First-principles data

At the r²SCAN level, magnesium mercury oxide (MgHgO2) (R-3m) shows a low-frequency dielectric constant of 8.2.

According to r²SCAN, BaZrGe3O9 (P-6c2) has a low-frequency dielectric constant of 10.4. Experiment gives it a static permittivity of 9.45 (polycrystal, microwave resonance).

According to GAM, Cd2GeSiN4 (I-4) has a low-frequency dielectric constant of 12.9.

At the r2SCAN+D3(BJ)-ATM level, Cs2SbOF5 (I4mm) shows a low-frequency dielectric constant of 5.3.

According to r²SCAN, SrMg3SiN4 (I4_1/a) has a low-frequency dielectric constant of 17.0.

At the r²SCAN level, Sr3Ga3SbSi2O14 (P321) shows a low-frequency dielectric constant of 12.5.

At the GGA-PBEsol level, cadmium yttrium selenide (CdY4Se7) (Cm) (keeping the MgY4Se7 lattice) (remark: doubtful) shows a low-frequency dielectric constant of 20.1.

According to r²SCAN, sodium cadmium oxide (Na14Cd2O9) (P-3) has a low-frequency dielectric constant of 7.3.